Simulation summary

## GdTa7O19 [P-6c2]
hybrid DFT (HSE06) results
calculated VBM–CBM gap: 4.80 eV

## strontium calcium tin hydride (SrCa2SnH2) [Cmcm, No. 63]
hybrid DFT (HSE06) results
calculated Eg^dir: 0.45 eV
calculated SOC-corrected band gap: 0.41 eV
calculated smallest direct gap including spin–orbit coupling (SOC): 0.41 eV

## Ga2S2Se [I41md]
DFT (r2SCAN) results
softest optical mode frequency at q = 0 (negative if unstable): 58.56 cm⁻¹
lattice thermal conductivity (κxx + κyy + κzz)/3 at 300 K: 4.556 W/(m·K)
lattice thermal conductivity perpendicular to the c axis at 300 K: 4.689 W/(m·K)
c-axis lattice thermal conductivity at 300 K: 4.288 W/(m·K)
directionally averaged lattice thermal conductivity at 300 K without isotope scattering: 4.625 W/(m·K)

## pyrite-type MgTe2 [Pa-3], interstitial H
r2SCAN+rVV10 with HSE06 band edges results
zero-phonon line (ZPL) for hole capture at q = 0: 0.99 eV
reorganization energy for hole capture by the q = 0 defect: 0.95 eV

## Y-Ag-Au-Ga compound YAgAu2Ga2 [P-3m1, No. 164]
DFT (r2SCAN) results
width of the energy range where the principal components of Re ε differ in sign: 0.00 eV
⟨ε2^inter⟩ (800–2500 nm): 37

## Mg-Ag-Sn compound Mg2Ag4Sn [Immm, No. 71]
DFT (r2SCAN) results
Mg–Ag nearest-neighbor distance: 2.84 Å
nearest-neighbour spacing d(Ag–Ag): 2.87 Å
Ag–Sn nearest-neighbor distance: 2.94 Å

## Ba2CaOSb2Sr [Immm, No. 71]
r2SCAN+SOC results
remark: The undoped crystal's own electrons and holes change the coefficient by 10 μV/K or more up to 10¹⁹ per cm³ at 900 K, and the second set's often at heavier doping and lower temperature too. Those values hang on the gap, and on giving electrons and holes the same relaxation time. r2SCAN usually makes a gap too narrow. HSE06 gives these bands a gap of 0.76 eV
intrinsic electron or hole concentration at 300 K: 1e+14 cm^-3
intrinsic electron or hole concentration at 600 K: 7.2e+16 cm^-3
intrinsic electron or hole concentration at 900 K: 9e+17 cm^-3

## SrTa2O6 [P-31m], electrons
HSE06+SOC results
maximum power factor divided by relaxation time at 300 K: 13 ×10¹⁰ W/(m K² s)
maximum power factor divided by relaxation time at 600 K: 23 ×10¹⁰ W/(m K² s)
maximum power factor divided by relaxation time at 900 K: 25 ×10¹⁰ W/(m K² s)

## Sc11Pd4Zn9 [Cmmm]
DFT (r2SCAN) results
resistivity–mean free path product along the worst axis: 27.3 ×10⁻¹⁶ Ω m²

## yttrium platinum boride (YPt2B) [P6222, No. 180]
DFT (r2SCAN) results
E_f: -1.10 eV per atom

## BaTiO3 (barium titanium oxide) [C2221, No. 20], Sm_Ba, Wyckoff 8c, x = 0.01, y = 0.33, z = 0.1, in the chemical potential limit that most favors the defect
r2SCAN with HSE06 band edges results
remark: further charges may be stable
formation energy in the +1 charge state with the Fermi level at the valence band maximum: -3.07 eV

## barium zinc antimonide (Ba2ZnSb2) [Ibam, No. 72], V_Ba, optimal growth conditions for forming the defect
r2SCAN+rVV10 with HSE06 band edges results
ΔHf (EF = E_VBM + Eg/2): 1.24 eV

## silver titanium sulfide (AgTi3S6) [P-31c, No. 163]
DFT (r2SCAN) results
unscreened plasma energy ħω_pl: 2.2 eV
rms electron speed at EF: 0.31 ×10⁶ m/s
logarithmic moment ωln of the Eliashberg function: 19 meV
ħω̄_2: 25 meV
Eliashberg function moment 2∫ω α²F(ω) dω: 190 meV²
phonon energy at which the cumulative electron-phonon coupling λ(ω) reaches half its total: 21 meV

## strontium gold antimonide (Sr2AuSb2) [C2/m, No. 12]
r2SCAN+rVV10 results
E_f: -0.99 eV per atom

## CH3CeO7S [P41]
r2SCAN+U results
energy above hull (E_hull): 42 meV atom⁻¹
mass density: 3.46 g/cc

## rhombohedral PtTe (0001)/monoclinic tantalum pentoxide (110)
r2SCAN+rVV10 results
remark: this method failed a lab check: work of separation
separation work: 0.51 J/m^2

## Pd-Bi compound PdBi4 [Im-3m, No. 229]
r2SCAN+rVV10 results
average volume per atom: 30.1 Å³/atom

## lithium zirconium selenide (Li2ZrSe3) [C2/m, No. 12]
r2SCAN+SOC results
VB split-off energy: 0.44 eV
spin-orbit-induced spin splitting in the valence band: 0.00 meV
linear-in-k valence-band spin-splitting parameter: 0.00 eV Å
spin splitting ΔCB: 0.00 meV
CB spin-splitting coefficient α: 0.00 eV Å

## CaAgScS3 [P21/m], Sr on Ag's site, in the growth that favours it most
r2SCAN with HSE06 band edges results
formation energy in the +1 charge state with the Fermi level at the valence band maximum: 2.18 eV
formation energy in the 0 charge state with the Fermi level at the valence band maximum: 3.72 eV

## rutile vanadium dioxide [P42/mnm, No. 136], +1.12% shear deformation between [110] and [001]
hybrid DFT (HSE06) results
remark: doubtful: the cells may be in different spin or electronic states, so their differences needn't come from the stated change
calculated VBM–CBM gap: 0.49 eV
measured: unstrained VO2 (phase not stated): band gap = 0.67 eV (semiconducting state, below transition)

## CSi4Sn3 [R3m, No. 160]
DFT (r2SCAN) results
lattice parameter a: 4.014 Å
length of lattice vector c: 39.65 Å
mass density: 4.326 g/cc
avg. NN distance rNN: 2.373 Å
distance from tin to the closest atom in its first coordination shell: 2.204 Å
largest Sn–ligand distance in the first coordination shell: 2.594 Å

## Ba-La-Au-Sn compound BaLaAu2Sn2 [P-3m1, No. 164]
DFT (r2SCAN) results
interband imaginary permittivity ε″ at 3 eV: 8.6
interband imaginary permittivity ε″ at 5 eV: 7.4

## La-Co compound La2Co3 [P-3m1, No. 164]
r2SCAN+rVV10 results
E_f: -0.01 eV per atom

## YTi2Nb [P4/mmm]
DFT (r2SCAN) results
real part of the relative permittivity at 633 nm: 1.4
imaginary permittivity ε″ at 633 nm: 20

## B2GeO8Sm2 [Pbcn, No. 60]
DFT (r2SCAN) results
mh* along b: 4.8 m0
hole eff. mass (c direction): 6.9 m0
a-axis hole mass mh,a: 18 m0

## lithium magnesium plutonium oxide (Li3Mg2PuO6) [C2/m, No. 12]
hybrid DFT (HSE06) results
calculated Eg^dir: 3.17 eV

## titanium indium carbide (Ti5In2C3) [R-3m, No. 166]
DFT (r2SCAN) results
n(Ti 3d) per atom summed over filled states: 2.8
normalized first moment of the occupied Ti 3d projected density of states about EF: -2.44 eV
n(In 5s) per atom summed over filled states: 1.2
normalized first moment of the occupied In 5s projected density of states about EF: -5.44 eV
n(In 5p) per atom summed over filled states: 2.3
normalized first moment of the occupied In 5p projected density of states about EF: -2.83 eV

## La-Mg-Ir-In compound La3Mg3IrIn2 [P-62m, No. 189]
DFT (r2SCAN) results
μ_0M_s: 0.027 T
spin polarisation at the Fermi level: -13 %

## film of α-Al (110) on tetragonal lanthanum oxyfluoride (101)
r2SCAN+rVV10 with HSE06 band edges results
remark: this method failed a lab check: a barrier's change between two metals on one substrate
ΦBn: 2.40 eV
ΦBp: 3.99 eV

## Pb4SnTe5 [C2/m]
vdW-DF3-opt2 results
remark: doubtful: it includes the strain energy of another functional's geometry
E_f: -0.38 eV per atom

## CrSiTe3 [R-3], +0.8% uniaxial strain along [1-100]
r2SCAN+D3(BJ) results
net magnetic moment μ: 0.60 μB per atom
measured: unstrained CrSiTe3 (layered van der Waals honeycomb, R-3): saturation moment per atom = 0.6 μB (single crystal, 2 K, isothermal magnetization)

## Ag-Au-Sn compound AgAuSn [F-43m, No. 216]
DFT (r2SCAN) results
E_f: -0.05 eV per atom